{"compound": "Hg2Zn4S5Se", "space_group": "P3m1", "system": "Va_Hg (q = 0) center (site 2 of 2), 36-atom cell", "method": "DFT (r2SCAN)", "mean radial displacement of the defect's first coordination shell (positive outward) [angstrom]": -0.217, "maximum displacement of a host atom from its unrelaxed position [angstrom]": 0.273}
{"compound": "Mg3BN3", "space_group": "P4/mmm", "method": "WC", "lowest Γ-point phonon frequency excluding acoustic modes (imaginary reported as negative) [cm^-1]": 146.2}
{"compound": "RbGaZrBr6", "space_group": "P-31c", "method": "r2SCAN with spin–orbit coupling", "r2SCAN band gap with spin-orbit coupling [eV]": 2.28}
{"compound": "FeB(111)", "space_group": "Cmcm", "system": "terminated by B over Fe", "method": "DFT (r2SCAN)", "vacuum work function [eV]": 5.03, "lab value": "FeB (Pnma): work function 3.6 eV"}
{"compound": "Cu3Co3Te2O12", "space_group": "I213", "method": "r2SCAN+U", "shortest Cu–O distance [angstrom]": 1.92, "shortest Te–O distance [angstrom]": 1.93, "shortest Co–O distance [angstrom]": 2.05}
{"compound": "BaSnAs2", "space_group": "I4/mcm", "method": "r2SCAN+rVV10", "D(E_F) with spin-orbit interaction [per eV per atom]": 0.02}
{"compound": "ScAlO3 perovskite", "space_group": "Pnma", "method": "DFT (r2SCAN)", "B_0 [GPa]": 229, "lab value": "bulk modulus 218 GPa (orthorhombic perovskite, 298 K)"}
{"compound": "MgZrGa2", "space_group": "P4/mmm", "method": "DFT (LDA)", "formation energy from the elements [eV per atom]": -0.50}
{"compound": "Na3Mn2SbO6", "space_group": "C2/m", "method": "r2SCAN+U", "largest atomic magnetic moment [μB]": 4.26, "net magnetization [T]": 0.00, "energy advantage of parallel spin alignment over the best alternative arrangement [meV per magnetic atom]": -19}
{"compound": "Ni(IO3)2·2H2O", "space_group": "Pbca", "method": "r2SCAN+rVV10", "m_h* along b [mₑ]": 3.6, "hole effective mass along a [mₑ]": 9.0}
{"compound": "Hf2RhPt", "space_group": "Cmcm", "method": "DFT (r2SCAN)", "mean imaginary part of the interband dielectric function from 800 to 2500 nm": 28}
{"compound": "Y2SSe2", "space_group": "C2/m", "method": "DFT (r2SCAN)", "lowest Γ-point phonon frequency excluding acoustic modes (imaginary reported as negative) [cm^-1]": 76.60, "average lattice thermal conductivity at 300 K [W m-1 K-1]": 3.575, "average lattice thermal conductivity of the isotopically pure crystal at 300 K [W m-1 K-1]": 3.612}
{"compound": "C12H8MnN2Se3Sn", "space_group": "P-1", "method": "r2SCAN+rVV10", "magnetic moment per atom [μB/atom]": 0.00}
{"compound": "ordered In1.5Al0.5O3", "space_group": "P-6m2", "system": "+0.8% uniaxial strain along [11-20]", "method": "DFT (r2SCAN)", "V/N [Å³/atom]": 12.3}
{"compound": "Ruddlesden–Popper Gd2Ti2O5S2", "method": "DFT (r2SCAN)", "largest local spin moment inside an integration sphere [μB]": 6.91}
{"compound": "Cs3PbNp3S8", "space_group": "R-3m", "method": "r2SCAN+rVV10", "magnetic moment per atom [μB/atom]": 0.67}
{"compound": "SrBi2O4", "space_group": "C2/m", "system": "holes", "method": "r2SCAN with spin–orbit coupling", "Seebeck coefficient at 900 K and a carrier concentration of 1e+18 cm⁻³ [μV K⁻¹]": 786, "Seebeck coefficient at 900 K and a carrier concentration of 1e+19 cm⁻³ [μV K⁻¹]": 588, "Seebeck coefficient at 900 K and a carrier concentration of 1e+20 cm⁻³ [μV K⁻¹]": 389, "Seebeck coefficient at 900 K and a carrier concentration of 1e+21 cm⁻³ [μV K⁻¹]": 191}
{"compound": "LaPd2SnSb", "space_group": "P4/nmm", "method": "DFT (r2SCAN)", "resistivity–mean free path product along the worst axis [×10⁻¹⁶ Ω m²]": 41.2}
{"compound": "Pt5SiBi", "space_group": "P4/mmm", "method": "DFT (r2SCAN)", "V/N [Å³/atom]": 16.8}
{"compound": "Cu3Au-type CrPt3", "method": "DFT (r2SCAN)", "DOS within ~0.4 eV of E_F [states/eV per atom]": 1.096, "near-E_F spin polarization [%]": 51.27, "max. atomic spin moment m_s [μB]": 3.157, "M_orb for the most magnetic atomic species [μB]": 0.150, "lab value": "ordered moment 2.88 μB (for Cr, polarized neutron diffraction)"}
{"compound": "Fr2LiCeBr6", "space_group": "Fm-3m", "method": "r2SCAN+U", "remark": "without LO-TO splitting", "highest-frequency Γ mode without LO–TO splitting [cm^-1]": 197}
{"compound": "MgPb2S3", "space_group": "Immm", "system": "Va_Pb (q = 0) center, 30-atom cell, from the pure elements", "method": "PET-OMat-S (machine-learned potential)", "formation energy [eV]": 1.78}
{"compound": "valentinite (Sb2O3)", "system": "Cu_i center, in the growth that favours it most", "method": "r2SCAN with HSE06 band edges", "formation energy E_f of the defect with charge 0 for a Fermi level at the top of the valence band [eV]": 2.54, "formation energy E_f of the defect with charge -1 for a Fermi level at the top of the valence band [eV]": 4.82}
{"compound": "BaSrPdAg", "space_group": "Amm2", "system": "+2% biaxial strain in the (001) plane", "method": "hybrid DFT (HSE06)", "lowest Γ-point phonon frequency excluding acoustic modes (imaginary reported as negative) [cm^-1]": 55.89}